According to HSE06 hybrid DFT, MgTiRhGa [F-43m] has a calculated lowest direct bandgap of 1.82 eV and a calculated band gap with SOC of 1.12 eV.

At the r²SCAN+rVV10 level, C12H6N4O2Zn [Pc] shows a valence-band separation E_v1 − E_v2 of 0.12 eV.

According to r²SCAN+rVV10, C6H18MgN4O12S2 [P-1] has a volume per atom of 9.4 Å³/atom. When it is measured, the volume is 9.91 Å³/atom (298 K, diffraction).

According to r2SCAN meta-GGA, Zr3Cu2 [P4/mmm] has a calculated E_g of 0.00 eV.

At the r2SCAN meta-GGA level, Rh2Zn2B [P4/mbm] shows a colour parameter L* of 82, a CIELAB a* of -3, a yellowness (b*) of 9 and a CIELAB chroma of 10.

At the r²SCAN+rVV10 level, C5H4N2O5Sr [P2_1/c] shows a modulus of elasticity in shear of 21.8 GPa, a modulus of elasticity of 57.2 GPa, a negative ratio of transverse to axial strain of 0.31, a theoretical density of 2.61 g cm⁻³, a modulus of hydrostatic compression of 47.0 GPa and a universal anisotropy index A^U of 2.1.

According to HSE06 hybrid DFT, Rh4Ni(001) surface [Immm] (19.7-Å-thick slab) (remark: doubtful: it includes the strain energy of another functional's geometry) has a surface formation energy of 2.71 J m⁻².

At the r2SCAN meta-GGA level, Nb4C2BiS [P-6m2] shows a niobium 4d occupation number per atom of 4.1, a band center ε_4d − E_F of occupied Nb states of -3.68 eV, a carbon 2p occupation number per atom of 3.2, a band center ε_2p − E_F of occupied C states of -4.79 eV, a bismuth 6s occupation number per atom of 1.7 and a band center ε_6s − E_F of occupied Bi states of -11.83 eV.